## Nb2ZnC (No. 194), (10-10) biaxial strain, ε = +2%
PET-OMat-S (machine-learned potential) results
E_strained − E_unstrained: 9.241 meV atom⁻¹
mean biaxial stress (tension positive): 4.840 GPa

## CeAuIn (P-62m)
DFT-r2SCAN results
distance between the nearest gold and indium atoms: 2.87 angstrom
distance between the nearest cerium and gold atoms: 3.17 angstrom

## In2GeS (R-3m)
r2SCAN+SOC results
volume: 22.5 Å^3/atom

## Ba2SeF2 (No. 139), 300 K
r2SCAN+rVV10 results
50% quantile of the κL-weighted phonon frequency distribution: 57 cm⁻¹
90% quantile of the κL-weighted phonon frequency distribution: 224 cm⁻¹

## TiTa2Co9 (No. 123)
DFT-r2SCAN results
compression modulus: 234 GPa

## Sc6RuZn5 (No. 65)
DFT-r2SCAN results
Sc-3d N(EF) per eV per Sc atom: 0.89
Ru-4d N(EF) per eV per Ru atom: 0.23
Zn-3d N(EF) per eV per Zn atom: 0.017

## BaIrAl2 (Cmcm)
DFT-r2SCAN results
Tc assuming an effective Coulomb repulsion μ* of 0.10: 0.25 K
Tc assuming an effective Coulomb repulsion μ* of 0.16: 0.00 K

## MgIn2S4 (No. 111), cell parameters taken from MgIn2Se4
DFT-PBEsol results
frequency of the lowest Γ-point optical mode (negative values denote imaginary frequencies): 69.45 cm⁻¹

## W/CdSe(0001) Schottky junction
r2SCAN with HSE06 band edges results
remark: this method failed a lab check: a barrier's change between two contacts on one III–V crystal; this method failed a lab check: a barrier's change between two nitrides or other such compounds on Si or Ge
n-type Schottky barrier height: -0.58 eV
p-type Schottky barrier height: 2.00 eV

## Ga3Sn (Fm-3m)
DFT-r2SCAN results
formation energy from the elements: 0.22 eV per atom

## pyrite-type PtSb2 (No. 205)
DFT-HSE06 results
theoretical VBM–CBM gap: 0.07 eV
measured: band gap = 0.11 eV (single crystal, thermal gap, from intrinsic region 120-300 K, resistivity vs temperature)

## V2RuGe (No. 40)
DFT-r2SCAN results
D_calc: 8.62 g cm⁻³
decomposition energy (negative if stable): 14 meV atom⁻¹
cohesive energy per atom: 5.31 eV per atom
N(EF): 0.56 per eV per atom

## La2Ir4AsP3 (P-4m2), Ga substituting for As, 1 in 4
DFT-HSE06 results
remark: doubtful: it includes the strain energy of another functional's geometry
substitution energy: 0.39 eV

## TiPtSe3Te (No. 156)
vdW-DF2 results
density of states within about 0.2 eV of the Fermi energy: 0.533 states/eV per atom

## VW2Al(100) surface (No. 40), terminated by half a layer of W over VWAl
DFT-r2SCAN results
work function Φ: 4.10 eV

## AgAuB2O4 (No. 5)
HSE06+BSE results
binding energy Eb of the lowest-energy direct exciton: 0.584 eV
refractive index at λ = 589 nm from the Bethe–Salpeter equation: 2.035

## Pt5InGe (No. 123)
DFT-r2SCAN results
volume: 16.3 Å^3/atom

## zinc-blende BP (No. 216), -3.6% [001] uniaxial strain
DFT-HSE06 results
theoretical lowest direct bandgap: 3.931 eV
measured: BP (F-43m): smallest direct gap = 4.25 eV (film, photo- and electroreflectance)

## normal spinel MgAl2O4, 600 K
DFT-r2SCAN results
cubic-to-harmonic force ratio in percent at classical thermal displacements: 16
Γ_4ph as a percentage of Γ_total for heat-carrying phonons: 6
off-diagonal contribution to lattice thermal conductivity in percent: 9

## KLuO2 (No. 166)
SCAN results
volume: 15.1 Å^3/atom

## AgGa2O2(AsO4) (C2/c)
DFT-r2SCAN results
formation energy from the elements: -1.49 eV per atom

## alpha-Mn3O4
r2SCAN0 results
a-axis length: 5.738 angstrom
cell parameter along the c axis: 9.423 angstrom
measured: a = 5.76, c = 9.41 Å (hausmannite)

## rock-salt ZnO (No. 225), +0.75% [001] uniaxial strain
rigid-ion Morse (force field) results
E_strained − E_unstrained: 0.392 meV atom⁻¹
applied uniaxial stress (σ > 0 for tension): 1.817 GPa

## SrAl2Se2S2 (Cccm)
r2SCAN+rVV10 shifted to the HSE06 gap results
direct-transition absorption onset at α = 1 × 10⁴ cm⁻¹: 4.68 eV
theoretical absorption edge offset above Eg: 0.25 eV
direct-transition absorption onset at α = 10 × 10⁴ cm⁻¹: 5.24 eV
α at 589 nm (direct transitions only): 0.00 per μm
ideal solar cell efficiency for a 0.5 μm thick absorber with direct absorption only: 0.0 %